{"formula": "TiPt₆Pd", "sg": "P4/mmm, no. 123", "xc": "PBEsol", "lowest zone-center optical phonon frequency (negative if imaginary) [cm⁻¹]": 88.04}
{"formula": "CuZn₂AlSe₄", "sg": "I4̄2m, no. 121", "case": "vacancy on the zinc sublattice", "xc": "r2SCAN with HSE06 band edges", "remark": "further charges may be stable", "double acceptor level (-2/-1) above Ev [eV]": 0.86, "double acceptor level (-2/-1) below Ec [eV]": 1.37}
{"formula": "Cs₄CaMg₃F₁₂", "sg": "R3̄m, no. 166", "case": "electrons", "xc": "HSE06+SOC", "thermoelectric power (TEP) at 900 K with doping of 1e+18 per cubic centimetre [μV K⁻¹]": -534, "thermoelectric power (TEP) at 900 K with doping of 1e+19 per cubic centimetre [μV K⁻¹]": -337, "thermoelectric power (TEP) at 900 K with doping of 1e+20 per cubic centimetre [μV K⁻¹]": -155}
{"formula": "ThNBr", "sg": "P4/nmm", "xc": "r2SCAN+rVV10", "zz component of the Th electric-field-gradient tensor in its principal axis system [×10²¹ V/m²]": 33.4, "quadrupole asymmetry parameter for thorium": 0.00, "magnitude of the Th quadrupole coupling constant [MHz]": 2514, "highest Th NQR frequency [MHz]": 754, "zz component of the N electric-field-gradient tensor in its principal axis system [×10²¹ V/m²]": 0.59, "quadrupole asymmetry parameter for nitrogen": 0.00}
{"formula": "TiNiP₂", "sg": "Pnma, no. 62", "xc": "r2SCAN", "titanium 3d density of states at the Fermi energy per eV per titanium atom": 0.70, "nickel 3d density of states at the Fermi energy per eV per nickel atom": 0.41, "phosphorus 3p density of states at the Fermi energy per eV per phosphorus atom": 0.21}
{"formula": "TaCl₅", "sg": "C2/m, no. 12", "xc": "r2SCAN", "ΔHf [eV/atom]": -1.60, "expt.": "formation enthalpy -857 kJ/mol (298 K)"}
{"formula": "Ni3P-type Ta₃Ge", "case": "(310) face", "xc": "r2SCAN", "surface formation energy [J/m2]": 2.48}
{"formula": "ZnLaAg₂", "sg": "R3̄m, no. 166", "xc": "PBEsol", "bulk modulus [GPa]": 70}
{"formula": "BaSrCo2O6", "sg": "P-6m2", "xc": "r2SCAN+U", "remark": "has imaginary modes; without LO-TO splitting", "maximum zone-center phonon frequency (no LO-TO splitting) [cm⁻¹]": 668}
{"formula": "Ag₃Po₂Cl₂", "sg": "C2/m, no. 12", "xc": "r2SCAN+rVV10", "silver 4d density of states at the Fermi energy per eV per silver atom": 0.17, "polonium 6p density of states at the Fermi energy per eV per polonium atom": 1.03, "chlorine 3p density of states at the Fermi energy per eV per chlorine atom": 0.16}
{"formula": "mullite-type Bi₂Ga₄O₉", "case": "(100) face, terminated by Bi over GaO", "xc": "r2SCAN", "offset of occupied surface levels above the VB edge [eV]": 0.59, "mean tensile surface stress (τ11 + τ22)/2 [N/m]": -0.3}
{"formula": "Sr₂IrAl₂", "sg": "R3̄m, no. 166", "xc": "r2SCAN", "imaginary dielectric function ε2 (interband only) at 3 eV": 5.2, "imaginary dielectric function ε2 (interband only) at 5 eV": 3.9}
{"formula": "BaIr₄S₈", "sg": "C2/m, no. 12", "xc": "r2SCAN shifted to the HSE06 gap", "static index of refraction (electronic only)": 3.32, "high-frequency dielectric constant": 11.0, "refractive index at 589 nm": 3.91, "long-wavelength Δn": 0.142, "double refraction for 589 nm light": 0.190, "lowest photon energy with direct absorption coefficient α_dir ≥ 1 μm⁻¹ [eV]": 1.84}
{"formula": "Y₂Rh₆BC", "sg": "Fm3̄m, no. 225", "xc": "r2SCAN", "rate of change of the top mode's frequency with pressure [cm-1/GPa]": 5.1, "mode Grüneisen parameter of the highest-frequency phonon": 1.67, "lowest Grüneisen parameter among modes from 50 cm-1 upward": 0.9, "bulk modulus [GPa]": 203}
{"formula": "Zr₂Co₆C", "sg": "Fm3̄m, no. 225", "xc": "r2SCAN", "imaginary dielectric function ε2 (interband only) at 3 eV": 28, "imaginary dielectric function ε2 (interband only) at 5 eV": 13}
{"formula": "SnS", "sg": "P2₁/m, no. 11", "xc": "rev-vdW-DF2", "volume per atom [A^3/atom]": 24.2, "expt.": "SnS (Pnma): volume 24.19 Å³/atom (diffraction)"}
{"formula": "K₃NpCl₇", "sg": "Cm, no. 8", "xc": "r2SCAN+U", "onset of opposite-spin states below the top of the valence band [eV]": 0.01, "E_CBM(opposite spin) − E_CBM [eV]": 0.86}
{"formula": "MoCrNiRu", "sg": "Pmmm, no. 47", "xc": "r2SCAN", "unscreened free-electron (Drude) plasma energy [eV]": 4.86, "lowest principal unscreened plasma frequency [eV]": 3.87, "lowest plasmon excitation energy [eV]": 9.91, "plasmonic figure of merit −ε′/ε″ at 633 nm": 0.13, "fraction of incident sunlight absorbed by an opaque specimen [%]": 31, "visible light transmission (VLT) through a 10 nm film [%]": 10}
{"formula": "VSe₂/single-layer MoSe₂ junction", "xc": "r2SCAN+rVV10", "work per unit area to rigidly separate the interface [J/m2]": 0.358, "interfacial spacing [Å]": 3.227, "work function Φ of the contact [eV]": 5.223, "vacuum level shift on adding the 2D layer [eV]": -0.187}
{"formula": "Ni₃Co₃Ga₂", "sg": "Pmmm, no. 47", "case": "+1.2% biaxial strain in the (001) plane", "xc": "PBEsol", "cell length a [Å]": 3.502, "cell length b [Å]": 3.655, "unit-cell parameter c [Å]": 6.955, "mass density [g/cm3]": 9.183, "mean nearest-neighbour distance [Å]": 2.457, "shortest Ga nearest-neighbour distance [Å]": 2.458}
{"formula": "MgBeSn₂P₄", "sg": "I4̄, no. 82", "case": "electrons", "xc": "r2SCAN+SOC", "maximum S²σ/τ at 300 K for abs(S) ≥ 100 μV/K [×10¹⁰ W/(m K² s)]": 12}
{"formula": "AgMgGaSe3", "sg": "Cm", "case": "Ag on Mg's site", "xc": "r2SCAN+rVV10 with HSE06 band edges", "number of unpaired electrons per defect of charge 0": 1, "number of unpaired electrons per defect of charge -1": 0.00}
{"formula": "gamma′-Ni₃Ga", "xc": "r2SCAN", "bulk modulus [GPa]": 203}
{"formula": "ordered SrGa₀.₅Al₀.₅", "sg": "P2₁/m, no. 11", "xc": "r2SCAN", "small-sphere absorption in water over the 400–700 nm range [μm²/μm³]": 24, "small-sphere absorption in water over the 700–1350 nm range [μm²/μm³]": 7.9}
{"formula": "CrSbO₄", "sg": "I4₁md, no. 109", "xc": "r2SCAN+U", "bulk modulus [GPa]": 218}
{"formula": "TlHfH₂Cl₈", "sg": "C2/m, no. 12", "xc": "r2SCAN+rVV10", "volume per atom [A^3/atom]": 24.7}
{"formula": "BiSb₃Se₄Te₂", "sg": "Cm, no. 8", "case": "sheet, 2 layers", "xc": "rVV10", "cleaving energy [J/m2]": 0.43}
{"formula": "film of MgTiO₃(0001) on Fe₂O₃(0001)", "xc": "r2SCAN+rVV10 with HSE06 band edges", "ΔEv (MgTiO₃ relative to Fe₂O₃) [eV]": -1.46, "ΔEc (MgTiO₃ relative to Fe₂O₃) [eV]": 0.36}
{"formula": "SrHfV₂O₈", "sg": "C2/m, no. 12", "case": "electrons", "xc": "r2SCAN+SOC", "thermoelectric power (TEP) at 600 K with doping of 1e+18 per cubic centimetre [μV K⁻¹]": -638, "thermoelectric power (TEP) at 600 K with doping of 1e+19 per cubic centimetre [μV K⁻¹]": -440, "thermoelectric power (TEP) at 600 K with doping of 1e+20 per cubic centimetre [μV K⁻¹]": -246, "thermoelectric power (TEP) at 600 K with doping of 1e+21 per cubic centimetre [μV K⁻¹]": -78}
{"formula": "Y₄CoAg₃", "sg": "P4/mmm, no. 123", "xc": "r2SCAN", "volume per atom [A^3/atom]": 22.8}
{"formula": "thortveitite (Sc₂Si₂O₇)", "case": "phosphorus-on-silicon substitution", "xc": "r2SCAN with HSE06 band edges", "full width at half maximum of the emission band at 300 K for hole capture at charge 0 [eV]": 0.69}
{"formula": "Ag₅InSn", "sg": "C2/c, no. 15", "xc": "r2SCAN", "silver 4d density of states at the Fermi energy per eV per silver atom": 0.047, "indium 5s density of states at the Fermi energy per eV per indium atom": 0.094, "indium 5p density of states at the Fermi energy per eV per indium atom": 0.46, "tin 5s density of states at the Fermi energy per eV per tin atom": 0.059, "tin 5p density of states at the Fermi energy per eV per tin atom": 0.54}